compound  space group  method  remark  site magnetic moment (max.) [Bohr magnetons]  magnetisation μ_0M [T]  absolute spin polarisation at the Fermi level [%]  magnetic energy difference ΔE = E_other − E_FM (lowest-energy other order) [meV per magnetic atom]  observed
Sr2Co2O5  Ima2  DFT (r2SCAN)  the magnetic order is undecided  2.67  0.09  58  -71  ordered moment = 3.12 μB (for Co, give or take 0.13, the larger of two, on the octahedral site, at 10 K, by neutron diffraction, on a powder)